At the hybrid DFT (HSE06) level, CdSb2 (space group P4_32_12) shows a volume of 36.0 Å³ per atom.
According to vdW-DF2, platinum diselenide (space group R-3m) has a volume of 25.8 Å³ per atom. In the lab, PtSe2 (P-3m1) shows a volume of 20.18 Å³/atom (diffraction).
At the r²SCAN+rVV10 level, C6H6N6O3 (space group P2_1/m) shows a volume of 9.9 Å³ per atom. As measured, it has a volume of 10.78 Å³/atom (293 K, diffraction).
At the DFT (r2SCAN) level, ZnGePAs (space group R3m) shows a volume of 21.4 Å³ per atom.
At the DFT (r2SCAN) level, Cu2Mg3Sc2 (space group Cmmm) shows a volume of 19.7 Å³ per atom.
According to r²SCAN+U, iron antimonate (space group Cmmm) has a volume of 11.1 Å³ per atom.
At the PET-OMAD-S (machine-learned potential) level, Co3Al2Ga (space group P-3m1) shows a volume of 11.3 Å³ per atom.
At the hybrid DFT (HSE06) level, Al3PtIr2 (space group Cmmm) shows a volume of 13.7 Å³ per atom.
According to DFT (r2SCAN), Zn3Ni2 (space group P4/mmm) has a volume of 12.0 Å³ per atom.
According to SevenNet-l3i5 (machine-learned potential), zinc-blende SiGe (space group F-43m) (+1.5% uniaxial strain along [110]) has a volume of 22.0 Å³ per atom.
At the DFT (r2SCAN) level, TaHfWMo (space group F-43m) shows a volume of 17.4 Å³ per atom.
According to DFT (PBEsol), zinc-blende indium nitride has a volume of 15.5 Å³ per atom. In the lab, InN (P63mc) shows a volume of 15.39 Å³/atom (diffraction).
According to r²SCAN+U, LiMnFeO4 (space group Imma) has a volume of 10.1 Å³ per atom.
At the DFT (r2SCAN) level, ordered Hf0.5Zr0.5O2 (space group P2_1/c) shows a volume of 12.7 Å³ per atom.
At the DFT (PBEsol) level, In3BN4 (space group R-3m) (at 6 GPa) shows a volume of 10.5 Å³ per atom.
According to DFT (r2SCAN), Dy2Sn2O7 (space group Fd-3m) has a volume of 12.7 Å³ per atom.